First-principles data

compound	symmetry	case	observed	functional	remark	result
LiNiPdF6	P42nm	-	-	r2SCAN+U	-	E above hull 23 meV per atom; theoretical density 4.69 g cm⁻³
monoclinic CuAlSe₂ (copper aluminium diselenide)	Pm	at 0.5 GPa	CuAlSe2 (I-42d) at ambient pressure: band gap 2.67 eV (direct)	DD-r2SCANH	-	computed electronic band gap 2.31 eV
orthorhombic Bi₂Ga₄O₉	P2₁2₁2	-	-	r²SCAN	-	theoretical density 7.15 g cm⁻³; E_compound − E_competing phases -21 meV per atom; E_coh per atom 4.61 eV per atom
CrTi2Te4	C2/m	-	-	r²SCAN	-	log-log slope of magnetic moment versus volume 0.26; K 51.6 GPa
cubic Cs₂Ba₂(CO₃)₃	I2₁3	-	-	r²SCAN	-	largest electro-optic tensor element r_ij 0.25 pm/V; maximum electro-optic figure of merit n³r 1.08 pm/V; maximum electro-optic figure of merit n³r/ε (ε along the field) 0.14 pm/V; RI 1.629
rhombohedral K₃Ag₃CdBr₈	R-3m	-	-	r2SCAN+rVV10	-	potassium electric field gradient (V_zz) -1.34 ×10²¹ V/m²; EFG asymmetry (K) 0.23; unsigned quadrupole coupling constant (QCC) of K 1.95 MHz; max. NQR freq. (K) 0.986 MHz; silver electric field gradient (V_zz) 1.43 ×10²¹ V/m²; EFG asymmetry (Ag) 0.00
monoclinic Li₂Pb₂CuB₄O₁₀	C2/c	-	-	r²SCAN	-	E above hull 8 meV per atom; E_coh per atom 5.59 eV per atom; theoretical density 5.03 g cm⁻³; DFT+SOC formation energy -2.096 eV per atom
orthorhombic YAlO₃ (yttrium orthoaluminate)	Imma	-	YAlO3 (Pnma): refractive index 1.95 (single crystal, at 370 nm, Ce-activated); YAlO3 (orthorhombic distorted perovskite (Pbnm), Pnma): electronic permittivity 3.677 (single crystal, along a, 300 K, spectroscopic ellipsometry)	r2SCAN+D3(BJ)-ATM	-	average ε_∞ 3.936; mean long-wavelength refractive index 1.984
tetragonal Ti₂B	I4/mcm	-	-	r²SCAN	-	bulk modulus K 166 GPa
orthorhombic YIrZn	Cmcm	-	-	PET-OMAD-S (machine-learned potential)	-	lowest ω_opt(Γ) (< 0 if imaginary) 84.81 1/cm
rhombohedral Sr₂Cd₁₅Sn₂	R-3m	-	-	r²SCAN	-	formation energy from the elements -0.17 eV per atom
fergusonite lutetium tantalate	C2/c	-	-	r²SCAN	-	hole effective mass (harmonic mean over directions) 1.835 m_e
triclinic Na₂C₆O₄Br₂·4H₂O	P-1	electrons	-	r2SCAN + spin-orbit coupling	The undoped crystal's own electrons and holes change the coefficient by 10 μV/K or more up to 10¹⁸ per cm³ at 900 K, and the second set's often at heavier doping and lower temperature too. Those values hang on the gap, and on giving electrons and holes the same relaxation time. r2SCAN usually makes a gap too narrow. HSE06 gives these bands a gap of 2.34 eV; The electrons are so heavy that they may hop rather than move in bands, which the calculation assumes	absolute Seebeck coefficient S(T = 900 K) at doping level N = 1e+18 cm⁻³ -621 uV/K; absolute Seebeck coefficient S(T = 900 K) at doping level N = 1e+19 cm⁻³ -544 uV/K; absolute Seebeck coefficient S(T = 900 K) at doping level N = 1e+20 cm⁻³ -346 uV/K; absolute Seebeck coefficient S(T = 900 K) at doping level N = 1e+21 cm⁻³ -137 uV/K
monoclinic C₆H₁₂O₄S	P2₁	-	-	r2SCAN+rVV10	-	average Bader charge of C 0.31 e; average Bader charge of H 0.24 e; average Bader charge of O -1.19 e; average Bader charge of S -0.02 e
monoclinic Na₂Sm₂PaS₆	C2/m	-	-	r2SCAN+rVV10	-	effective DOS N_v (T = 300 K) 7e+20 cm⁻³; splitting between the top valence band and the next same-spin band 2.21 eV; absolute VBM↑–VBM↓ separation 2.24 eV
hexagonal Li₂Cr₃NbO₈	P6₃mc	-	-	r2SCAN+U	-	formation energy from the elements -2.56 eV per atom
BaSr2In2Sb4	C2/m	-	-	r2SCAN+rVV10	-	mean Bader basin volume V_Bader of Ba 28.1 Å³; mean Bader basin volume V_Bader of Sr 22.3 Å³; mean Bader basin volume V_Bader of In 26.8 Å³; mean Bader basin volume V_Bader of Sb 45.4 Å³
tetragonal Y₂Ni₃ZnGa₄	P-4m2	-	-	r²SCAN	-	ρ × λ (worst axis) 27.6 ×10⁻¹⁶ Ω m²
HoFeO3	Pnma	-	-	r²SCAN	-	average on-site plus induced spin moment μ_s per Fe 4.73 μB
amorphous Cu58.6Zr41.4	-	-	-	r²SCAN	a learned potential made the glass; this method failed its lab check	combined electronic and vibrational thermal conductivity at 100 K 1.97 W/(m·K); combined electronic and vibrational thermal conductivity at 150 K 2.76 W/(m·K); combined electronic and vibrational thermal conductivity at 200 K 3.51 W/(m·K); combined electronic and vibrational thermal conductivity at 250 K 4.25 W/(m·K); combined electronic and vibrational thermal conductivity at 400 K 6.45 W/(m·K); combined electronic and vibrational thermal conductivity at 500 K 7.94 W/(m·K)
rhombohedral Ta₃W₂B₁₂	R-3m	compare: mixture	-	BEEF-vdW against the same mixture relaxed again	-	BEEF-vdW energy relative to the mixture of competing phases 37 meV per atom
tetragonal Mn₁₂Zn₄CN₃	P4/mmm	-	-	r²SCAN	-	C11 254 GPa; C12 59.3 GPa; C13 61.5 GPa; C33 261 GPa; C44 75.2 GPa; C66 75.4 GPa
monoclinic Cu₂GeO₃	Cc	-	-	r2SCAN + spin-orbit coupling	The undoped crystal's own electrons and holes change the coefficient by 10 μV/K or more up to 10¹⁸ per cm³ at 300 K, up to 10²⁰ at 600 K and up to 10²¹ at 900 K, and the second set's often at heavier doping and lower temperature too. Those values, of which some even have their sign reversed, hang on the gap, and on giving electrons and holes the same relaxation time. r2SCAN usually makes a gap too narrow. HSE06 gives these bands a gap of 1.53 eV	undoped Seebeck coefficient along the third-best conducting direction at 300 K -253 uV/K; undoped Seebeck coefficient along the third-best conducting direction at 600 K -179 uV/K; undoped Seebeck coefficient along the third-best conducting direction at 900 K -165 uV/K
orthorhombic Y₃Rh₂Ga₉	Immm	-	-	r²SCAN	-	occupation n_4d per Y atom 2.1; Y 4d-band center vs. E_F (occupied states) -2.78 eV; occupation n_4d per Rh atom 8.4; Rh 4d-band center vs. E_F (occupied states) -2.70 eV; occupation n_4s per Ga atom 1.0; Ga 4s-band center vs. E_F (occupied states) -7.32 eV